Computed values

Formula & Space group & Case & Method & Remark & Result & experiment \\
\hline
Zn$_3$AgBa & Fmm2 & - & r²SCAN & - & E$_f$ -0.19 eV/atom & - \\
Pnma NaMgF3(001) on Fm-3m PbSe(110) & - & - & r2SCAN+rVV10 & - & W$_{sep}$ 0.35 J/m^2; shortest interatomic distance across the interface 2.77 angstrom; interface dipole (ID) -0.06 eV & - \\
NiIr$_4$Ru$_4$ & I4/mmm & - & SevenNet-l3i5 (machine-learned potential) & - & bulk modulus 312 GPa & - \\
Lu$_2$Ba$_3$O$_6$ & I4/mmm & hole transport & r2SCAN+SOC & - & thermopower at 300 K for a doping level of 1e+18 cm⁻³ 671 μV/K; thermopower at 300 K for a doping level of 1e+19 cm⁻³ 473 μV/K; thermopower at 300 K for a doping level of 1e+20 cm⁻³ 276 μV/K; thermopower at 300 K for a doping level of 1e+21 cm⁻³ 101 μV/K & - \\
La2MgPd3As4 & P-4m2 & - & r²SCAN & - & Drude plasma frequency 3.13 eV; rms band velocity at the Fermi level 4.38 ×10⁵ m/s; ρ·λ 24.6 ×10⁻¹⁶ Ω m²; lowest free-carrier plasma energy 2.09 eV; plasma frequency along the direction where it is highest 3.54 eV; ρλ product along the best axis 19.8 ×10⁻¹⁶ Ω m² & - \\
amorphous Si-N (14 at.% N, balance Si, density 2.564 g/cm³) & - & - & r2SCAN+rVV10 & a learned potential made the glass & pressure P 2.9 GPa & - \\
Ba$_6$Te$_2$Se$_3$S & C2/m & mobile electrons & r2SCAN+SOC & - & thermopower at 600 K for a doping level of 1e+18 cm⁻³ -586 μV/K; thermopower at 600 K for a doping level of 1e+19 cm⁻³ -389 μV/K; thermopower at 600 K for a doping level of 1e+20 cm⁻³ -200 μV/K; thermopower at 600 K for a doping level of 1e+21 cm⁻³ -60 μV/K & - \\
C$_4$H$_6$O$_6$ (tartaric acid) & P2$_1$ & - & r2SCAN+rVV10 shifted to the HSE06 gap & - & photon energy at which the direct absorption coefficient reaches 1 μm⁻¹ 6.12 eV; computed absorption onset relative to the band gap 0.02 eV; photon energy at which the direct absorption coefficient reaches 10 μm⁻¹ 6.35 eV; direct-transition absorption coefficient α(589 nm) 0.00 per μm; ideal solar conversion efficiency of a 0.5 micron thick PV cell without phonon-assisted absorption 0.0 % & - \\
BiAuPd$_2$ & Fm-3m & (110) slab, outermost layer BiAuPd2, subsurface BiAuPd2 & r²SCAN & - & workfunction 4.64 eV & - \\
InZnGeN$_3$ & P2$_1$ & Si incorporated on the Ge sublattice, 1 in 6 & r²SCAN & - & computed maximum bandgap in the neighbourhood of the Fermi energy 1.421 eV; computed E$_{gap}$ (HOMO-LUMO) 1.421 eV & - \\
AgKO & I4/mmm & - & GW (G0W0@r2SCAN) & - & computed band gap E$_g$ 3.32 eV & - \\
calcite LuBO3 & R-3c & - & HSE & - & volume 11.4 Å³ per atom & volume 11.31 Å³/atom (diffraction) \\
Al$_2$Se$_5$ & I4/m & -0.5% biaxial strain in the (001) plane & PET-MAD-S 1.6 (machine-learned potential) & - & E$_{strain}$ 0.168 meV per atom; average in-plane stress (σ$_{xx}$ + σ$_{yy}$)/2 (tensile > 0) -0.216 GPa & - \\
Ta$_3$In$_2$CoBa$_6$O$_{18}$ & R-3m & - & HSE & - & computed band gap E$_g$ 4.78 eV & - \\
Cs6Po2O & P-3m1 & - & r2SCAN+rVV10 & - & mean Bader effective charge Q$_B$ of Cs 0.71 e; mean Bader effective charge Q$_B$ of Po -1.41 e; mean Bader effective charge Q$_B$ of O -1.46 e & - \\
BeNa$_2$B$_2$O$_5$ & C2/c & - & r²SCAN & - & E$_f$ -2.56 eV/atom & - \\
GaMg$_2$CuSe$_4$ & I-42m & interstitial H atom, in the growth that favours it most & r2SCAN with HSE06 band edges & further charges may be stable & charge-state +1 formation energy (E$_F$ at the VB maximum) 0.61 eV; charge-state 0 formation energy (E$_F$ at the VB maximum) 2.04 eV; charge-state -1 formation energy (E$_F$ at the VB maximum) 3.29 eV & - \\
C16H14CdN6S4 & P-1 & electrons & r2SCAN+SOC & The electrons are so heavy that they may hop rather than move in bands, which the calculation assumes & thermopower at 600 K for a doping level of 1e+18 cm⁻³ -713 μV/K; thermopower at 600 K for a doping level of 1e+19 cm⁻³ -514 μV/K; thermopower at 600 K for a doping level of 1e+20 cm⁻³ -314 μV/K; thermopower at 600 K for a doping level of 1e+21 cm⁻³ -96 μV/K & - \\
ZnNa$_2$KH$_5$ & Immm & - & AM05 & - & directional harmonic mean hole mass ⟨1/m$_h$*⟩⁻¹ 0.476 m₀ & - \\
rocksalt samarium monosulfide & Fm-3m & 4f electrons in the valence & B3LYP & - & computed smallest direct gap 0.73 eV & smallest direct gap 0.4 eV (black (divalent) phase, single crystal, 295 K, reflectivity with Kramers-Kronig transformation) \\
Y3IrAl3Sn2 & P-62m & - & r²SCAN & - & resistivity–mean free path product along the worst axis 36.4 ×10⁻¹⁶ Ω m² & - \\
NaRhF6 & R-3 & - & mBEEF & - & electronic DOS in a window of about ±0.2 eV centered on the Fermi energy 0.656 states/eV per atom; spin polarisation in the vicinity of the Fermi level -100 %; highest spin moment of any atom 1.209 μB & - \\
Lu$_2$YLa$_3$O$_9$ & P3m1 & -2% biaxial strain in the (10-10) plane & GGA-PBEsol & doubtful & directional harmonic mean hole mass ⟨1/m$_h$*⟩⁻¹ 3.953 m₀ & - \\
GaZn$_2$AgSc$_4$ & R-3m & - & r²SCAN & - & mean Bader effective charge Q$_B$ of Sc 1.47 e; mean Bader effective charge Q$_B$ of Ag -1.65 e; mean Bader effective charge Q$_B$ of Zn -1.25 e; mean Bader effective charge Q$_B$ of Ga -1.72 e & - \\
BaLa2Hg4 & Immm & - & AM05 & - & electronic DOS in a window of about ±0.2 eV centered on the Fermi energy 0.911 states/eV per atom & - \\
Ni$_2$Cu$_4$Sc$_2$Ge & C2/m & - & LDA & - & electronic DOS in a window of about ±0.4 eV centered on the Fermi energy 0.521 states/eV per atom & - \\
SnRu$_2$NiSc$_4$ & R-3m & - & r²SCAN & - & computed band gap E$_g$ 0.00 eV & - \\
Au$_7$MgBa$_2$ & P-4m2 & - & r²SCAN & - & N_5d(E$_F$) of Ba in states/(eV·Ba atom) 0.61; N_5d(E$_F$) of Au in states/(eV·Au atom) 0.084 & - \\
monolayer h-BN on Ti(10-11) & - & - & r2SCAN+rVV10 with HSE06 band edges & - & electron Schottky barrier 1.97 eV; hole Schottky barrier 3.65 eV & - \\
IrY$_2$Si$_2$ & - & (100)-oriented film, about 13 Å thick (on the ordered crystal's own axes), with Sc for the outermost Y & HSE & - & computed band gap E$_g$ 0.00 eV & - \\
Pb$_3$Se$_2$At$_2$ & C2/m & - & r2SCAN+rVV10 & - & splitting of the top two valence bands 0.49 eV & - \\
ordered IrIn$_{0.5}$Ga$_{0.5}$ & P4/mmm & - & HSE & - & lowest ω$_{opt}$(Γ) (< 0 if imaginary) 68.87 1/cm & - \\